First-principles data

Crystal	Space group	System	Functional	Remark	Result	lab value
Hf2MoAu	Fm-3m, #225	-	DFT-HSE06	-	softest optical mode frequency at q = 0 (negative if unstable) 121.7 cm^-1	-
IrCoNi2Al4	Fmmm	-	DFT-PBEsol	-	near-Fermi-level density of states (DOS, window half-width ≈ 0.4 eV) 0.490 states/eV per atom; ΔE relative to the Pmm2 configuration 2.333 meV per atom	-
LiVO3·H2O	P21/m	(001) surface	r²SCAN+rVV10	-	surface formation energy 0.51 J m-2	-
In3SbS6	P21/m	electrons	HSE06 + SOC	-	peak τ-scaled power factor σS²/τ at 300 K 11 ×10¹⁰ W/(m K² s); peak τ-scaled power factor σS²/τ at 600 K 22 ×10¹⁰ W/(m K² s); peak τ-scaled power factor σS²/τ at 900 K 35 ×10¹⁰ W/(m K² s)	-
V3Fe2	P4/mmm, #123	-	PET-OMat-S (machine-learned potential)	-	elastic tensor component C44 70.21 GPa; Voigt-Reuss-Hill Poisson ratio ν_VRH 0.352; longitudinal wave speed cL in a polycrystal 6.223 km s⁻¹; S-wave velocity of the polycrystalline material 2.974 km s⁻¹; Debye temperature derived from elastic moduli 432.9 K	-
C5A3 (C5A3)	-	-	DFT-r2SCAN	-	volume per atom 12.7 A^3/atom	volume = 12.70 Å³/atom (diffraction)
K5SiO4(OH)	C2/m	-	r²SCAN shifted to the HSE06 gap	-	refractive index n at 52° from [100] (λ = 589 nm) 1.58; principal index of refraction at λ = 589 nm with vibration direction 35° from c 1.59; refractive index along the b axis at 589 nm 1.59	-
HfZrTiNi2Pd2As4	Pm, #6	-	HSE06 + SOC	-	zero-doping Seebeck coefficient at 300 K in the third most conductive principal direction -6 μV/K; zero-doping Seebeck coefficient at 600 K in the third most conductive principal direction -16 μV/K; zero-doping Seebeck coefficient at 900 K in the third most conductive principal direction -32 μV/K	-
RbBe2Br5	C2	-	r²SCAN+rVV10	-	formation energy from the elements -1.39 eV per atom	-
ZrPd2Pt5	I4/mmm, #139	-	PBEsol + SOC	-	electrical resistivity at 300 K 38.0 micro-ohm cm	-
Ag3VO4	Pmn21	-	DFT-HSE06	-	calculated bandgap energy 2.26 eV	-
cubic AlAs (110) covered by rock-salt TbAs (100)	-	-	r²SCAN+rVV10 with HSE06 band edges	this method failed a lab check: a barrier's change between two metals on one substrate; 4f levels left out	electron injection barrier 0.51 eV; hole injection barrier 1.47 eV	-
ScZr	Pnma, #62	-	DFT-r2SCAN	-	imaginary part of the interband dielectric function at 0.5 eV 54; imaginary part of the interband dielectric function at 0.75 eV 37; imaginary part of the interband dielectric function at 1 eV 31; imaginary part of the interband dielectric function at 1.25 eV 33; imaginary part of the interband dielectric function at 1.5 eV 27; imaginary part of the interband dielectric function at 2 eV 23	-
trifluoroamine oxide (NOF3)	Cc, #9	-	BSE on r²SCAN	-	linear dichroism in F K-edge XAS 10.09 Mb; redshift of the first fluorine K-edge peak from the conduction band onset by the Bethe-Salpeter equation 7.0 eV	-
Hf3PtCu2	P-3m1, #164	-	DFT-r2SCAN	-	bulk modulus 148 GPa	-
a-O0.6667Si0.3333	-	Si-site vanadium	DFT-HSE06	this method missed its lab check; a learned potential made the glass; HSE06 spreads holes too much in silica	standard deviation of the site distribution of vertical levels for the +1 to 0 transition, referenced to the valence band top 0.10 eV; standard deviation of the site distribution of vertical levels for the 0 to +1 transition, referenced to the valence band top 0.06 eV; standard deviation of the site distribution of vertical levels for the 0 to -1 transition, referenced to the valence band top 0.15 eV; standard deviation of the site distribution of vertical levels for the -1 to 0 transition, referenced to the valence band top 0.12 eV; standard deviation of the site distribution of vertical levels for the -2 to -1 transition, referenced to the valence band top 0.51 eV	-
bixbyite scandium(III) oxide	-	complex formed by Sc-site Mg and O-site N	PBE0	Mg_Sc–N_O(+4) can rearrange into a lower defect; the host may rearrange around Mg_Sc–N_O(+4)	(+4/+3) defect level above the top of the valence band 0.98 eV	-
Rb5AuAs2	P63/mmc, #194	-	r²SCAN+rVV10	-	energy above the hull (EAH) 0.0 meV per atom; cohesive energy 2.28 eV per atom; ρ_calc 4.29 g cm⁻³; DFT+SOC formation energy -0.518 eV per atom	-
CsCrSnCl6	P312, #149	-	r²SCAN+U+rVV10	-	max. atomic-sphere spin moment ms 2.73 Bohr magnetons	-
Ba2ZrSe2S2	I4/mmm, #139	-	HSE06 + SOC	-	intrinsic electrical conductivity divided by the relaxation time at 600 K 0.00039 ×10¹⁸ per Ω m s; intrinsic electrical conductivity divided by the relaxation time at 900 K 0.021 ×10¹⁸ per Ω m s	-
hexagonal lanthanum(III) oxide	P-3m1, #164	O interstitial	DFT-HSE06	the host may rearrange around O_i(+2)	(+2/0) defect level above the top of the valence band 0.82 eV; (+2/0) defect level below the bottom of the conduction band 4.48 eV	-
Ce3B2N4	Immm, #71	(001) slab, outermost layer Ce, subsurface 2 N	DFT-r2SCAN	-	mean of the two principal surface stresses (tension positive) 0.8 N/m	-
Pd4Cu2InGa	I4/mmm, #139	-	DFT-r2SCAN	-	ρ_calc 10.49 g cm⁻³; mean nearest-neighbour distance 2.700 Å; length of lattice vector a 5.696 Å; unit-cell parameter c 7.197 Å; average distance from the Pd site to its 12 nearest neighbors 2.750 Å	-
GdLiO2	R-3m, #166	-	DFT-HSE06	-	net magnetic moment μ 1.75 μ_B/atom	-